Experimentally, CdTe (zincblende, F-43m) at ambient pressure has a linear thermal expansion coefficient of 4.9 10⁻⁶/K (average). At the DFT-PBEsol level, zinc-blende CdTe (F-43m) (at 1 GPa) (remark: doubtful: two programs disagree under PBEsol) shows a direction-averaged CLTE at room temperature of 2.991 ppm/°C.

Experiment gives TiPbO3 (P4mm) a linear thermal expansion coefficient of -6.63 10⁻⁶/K (298 to 763 K, mean coefficient of the unit-cell volume). According to DFT (r2SCAN), tetragonal perovskite TiPbO3 (remark: doubtful: two programs disagree under PBEsol) has a direction-averaged CLTE at room temperature of 1.280 ppm/°C.

Measurements on Si (Fd-3m) at ambient pressure find a Grüneisen parameter of 0.44 (298 K, heat capacity taken from Debye model, expansion and bulk modulus). Measurements on Si (phase not stated) at ambient pressure find a linear thermal expansion coefficient of 2.6 10⁻⁶/K (silicon die, TMA). At the DFT (r2SCAN) level, BC8 Si (at 4 GPa) (remark: doubtful) shows a direction-averaged CLTE at room temperature of 1.408 ppm/°C and a Grüneisen γ(300 K) of 0.246.